Simulation summary

According to r²SCAN, Sm3NiSi2 (Pnma) has a density of 6.76 g/cm³, an energy above competing phases of -36 meV/atom and a states at Fermi level of 0.40 per eV per atom.
At the r2SCAN+U level, Pb2V5O12 (P2/c) shows an elastic constant (C11) of 197 GPa, an elastic constant (C12) of 42.2 GPa, an elastic constant (C13) of 61.0 GPa, an elastic constant (C22) of 42.0 GPa, an elastic constant (C23) of 38.0 GPa and an elastic constant (C33) of 195 GPa.
According to HSE06, CsHgBiF6 (P312) has a computed band gap of 4.9 eV.
At the r²SCAN level, Pd2Pt2SeS3 (P-4m2) shows an interband ε2 (3 eV) of 15 and an interband ε2 (5 eV) of 6.1.
At the r2SCAN+rVV10 level, Mn2Se3S (P-3m1) shows a shear modulus of 20.5 GPa, a Young's modulus of 51.8 GPa, a Poisson ratio of 0.26, a density of 5.18 g/cm³, a hydrostatic bulk modulus of 28.0 GPa and a universal anisotropy index of 3.9.
At the r2SCAN+U level, SrCoIrO6 (P312) shows a nearest neighbours (Co–O) of 1.88 Å, a nearest neighbours (Ir–O) of 1.90 Å and a nearest neighbours (Sr–O) of 2.51 Å.
At the r2SCAN+rVV10 level, Bi2TeO6(010) with a Cu3Au(100) overlayer (remark: this method failed a lab check: work of separation) shows a work of separation of 1.83 J/m².
According to r2SCAN+SOC, hexagonal InFeO3 (P63/mmc) (remark: not the ground state; doubtful: the gap is so narrow that the bands may be crossed or inverted) has a computed band gap of 0.1 eV.
According to PET-OMat-S (machine-learned potential), Ti4Co3Cu (Pmmm) has a lowest optical phonon at the zone centre (negative if imaginary) of -27.30 cm⁻¹.
According to r2SCAN+U+rVV10, V2O2BrCl (Pmm2) has an exfoliation energy of 15.3 meV/Å², an exfoliation energy of 32 meV/atom, a layer step in vacuum level of 0.29 eV and a layer thickness between outermost nuclei of 5.38 Å.
According to r²SCAN, Ca5Pd2Ge (I4/mcm) has an elastic constant (C11) of 68.6 GPa, an elastic constant (C12) of 31.3 GPa, an elastic constant (C13) of 31.0 GPa, an elastic constant (C33) of 52.3 GPa, an elastic constant (C44) of 23.2 GPa and an elastic constant (C66) of 23.9 GPa.
According to HSE06 with spin–orbit coupling, free carriers (electrons) in changchengite (BiIrS) has a highest power factor over relaxation time (300 K) of 22 ×10¹⁰ W/(m K² s), a highest power factor over relaxation time (600 K) of 56 ×10¹⁰ W/(m K² s) and a highest power factor over relaxation time (900 K) of 81 ×10¹⁰ W/(m K² s).
According to r²SCAN, Na3BiMg2O6 (C2/m) (T = 600 K) has a median free path (heat carriers) of 12 nm, a median speed (heat carriers) of 3.3 km/s and a median lifetime (heat carriers) of 3.3 ps.
According to r2SCAN+rVV10, CsHg2VCl8 (P-1) has a nearest neighbours (V–Cl) of 2.33 Å, a nearest neighbours (Hg–Cl) of 2.44 Å and a nearest neighbours (Cs–Cl) of 3.42 Å.
At the r2SCAN+rVV10 level, C10H13AgO2S2 (P-1) shows an energy above hull of 154 meV/atom, a cohesive energy of 4.56 eV/atom and a density of 1.91 g/cm³.
According to r2SCAN+D4, HSiAsO3 (Pnma) has a formation energy of -1.6 eV/atom.
At the r²SCAN level, Mg2Au6Ga (P42/mnm) shows an elastic constant (C11) of 163 GPa, an elastic constant (C12) of 92.2 GPa, an elastic constant (C13) of 107 GPa, an elastic constant (C33) of 135 GPa, an elastic constant (C44) of 22.1 GPa and an elastic constant (C66) of 14.9 GPa.
According to r²SCAN, Cu2Sn (P4/nmm) has a width of hyperbolic range of 0.00 eV and a mean interband ε2 from 800 to 2500 nm of 31.
At the r²SCAN level, VRuCoPt (Pmmm) shows a density of states within about 0.4 eV of the Fermi level of 0.742 states/eV per atom.
At the r2SCAN+rVV10 level, AgAlO2(10-10) with a ZnGa2O4(100) overlayer shows a shortest distance across of 1.80 Å.
According to r²SCAN, Y2GeWO8 (I-4) has a distance to the next valence band of 0.00 eV.
According to r²SCAN, Sc4Sn3 (I-43d) (remark: metallic, and in good metals electrons carry most of the heat) has a bulk over shear modulus of 1.73, a longitudinal sound speed of 4.96 km/s, a transverse sound speed of 2.83 km/s, a mean sound speed of 3.15 km/s, a Debye temperature of 325 K and a minimum lattice thermal conductivity of 0.71 W/(m K).
According to HSE06, PbNiIO6 (P312) has a computed least direct gap of 1.74 eV and a computed band gap with spin-orbit coupling of 1.68 eV.
At the r²SCAN level, CuSn(BO3)2 (P-1) shows an elastic constant (C45) of -6.5 GPa, an elastic constant (C46) of 9.1 GPa and an elastic constant (C56) of -24.6 GPa.
At the r2SCAN+U level, manganese dioxide (I41/amd) shows a largest atomic moment of 2.54 μB, a magnetisation of 0.00 T and a lead of parallel spins over the best other order of -27 meV per magnetic atom. In the lab, MnO2 (P42/mnm) shows an ordered moment of 2.34 μB (for Mn).
According to r²SCAN, Ni6Cu5As (Immm) has a colour CIELAB (L*) of 82, a colour CIELAB (a*) of 0.00, a colour CIELAB (b*) of 6 and a colour CIELAB (C*) of 6.
According to r2SCAN+rVV10, La3S4Br (Pnma) has a volume of 26 Å³/atom.
According to r²SCAN, spinel V3O4 has a density of 4.83 g/cm³, an energy above competing phases of 3 meV/atom and a cohesive energy of 6.18 eV/atom.
At the AM05 level, Sc2CrAuC (P4/mmm) (under 4 GPa pressure) shows a density of states within about 0.2 eV of the Fermi level of 0.662 states/eV per atom and a spin polarisation near the Fermi level of 5.56 %.
At the r²SCAN level, Sc2Mg2Hf3 (Cmmm) shows a states at the Fermi level per eV per atom of its element (Sc 3d) of 1.59 and a states at the Fermi level per eV per atom of its element (Hf 5d) of 0.96.
At the r²SCAN level, Ba6SrMg (I4/mmm) shows a nearest neighbours (Ba–Mg) of 4.03 Å, a nearest neighbours (Ba–Sr) of 4.03 Å and a nearest neighbours (Ba–Ba) of 4.46 Å.
At the r²SCAN level, UZr7B16 (P6/mmm) shows a formation energy of -0.9 eV/atom.